DFT results

trigonal Zr3CuAl5 (No. 164) was studied in DFT (r2SCAN), where its width of the hyperbolic energy window equals 0.00 eV, its CIELAB chroma equals 2, its CIE L* equals 78, its a* (CIE 1976 L*a*b*) equals 0.00, its b* equals 2 and its lowest principal plasma energy equals 2.38 eV.
trigonal Y3MgTl2 (No. 164) was studied in DFT-PBEsol, where its volume per atom equals 25.9 A^3/atom.
When RuP2 (Pnnm) is measured, the density is 6.26 g/cm³ (loellingite, 298 K). marcasite-type RuP2 (Pnnm) was studied in r2SCAN+rVV10, where its calculated density equals 6.23 g/cm³, its decomposition energy (negative if stable) equals -78 meV per atom and its E_coh per atom equals 5.30 eV/atom.
monoclinic Li11BiO7 (No. 15) was studied in DFT (r2SCAN), where its electron DOS mass equals 0.68 m₀, its minimum directional electron effective mass equals 0.17 m₀, its vertical energy gap from the conduction band edge to the next band up equals 0.31 eV, its hole DOS mass equals 4.60 m₀, its smallest principal effective mass of holes equals 3.38 m₀ and its energy separation between the highest and second-highest valence bands at the VBM k-point equals 0.04 eV.
In the lab, SbCuS2 (Pnma) shows a volume of 20.69 Å³/atom (diffraction). trigonal SbCuS2 (No. 156) was studied in DFT (r2SCAN), where its volume per atom equals 20.6 A^3/atom.
Within hybrid DFT (HSE06), monoclinic AcSeBr (No. 14) is found to have a computed band-gap energy of 3.80 eV.
trigonal rubidium hexafluorozirconate (No. 164) was studied in r2SCAN+U, where its calculated density equals 4.03 g/cm³.
When unstrained SiC (3C, F-43m) is measured, the band gap is 2.2 eV (bulk). Within HSE06@PBE, 3C-silicon carbide (No. 216) (ε_[110] = +0.8%, uniaxial) is found to have a computed band-gap energy of 2.20 eV.
orthorhombic antimony selenoiodide (No. 62) (gap: HSE06, wavelength: 589, thickness: 500) was studied in DFT (r2SCAN), where its computed EP at the smallest direct gap equals 0.61 eV.
Within PW91, hcp yttrium (No. 194) (at p = 4 GPa) is found to have a mean density of states in a window of roughly ±0.2 eV centred on EF of 1.853 states/eV per atom and an avg. Fermi velocity vF of 2.642 10⁵ m/s.
Within r2SCAN+U+rVV10, Cs3Mo2Cl9 (P63/mmc) is found to have a calculated density of 3.70 g/cm³ and a decomposition energy (negative if stable) of -88 meV per atom.
Within DFT-PBEsol, the (1 1 0) facet of fluorite-type platinum dialuminide (thickness t = 10.4 Å) is found to have a work function φ of 4.55 eV.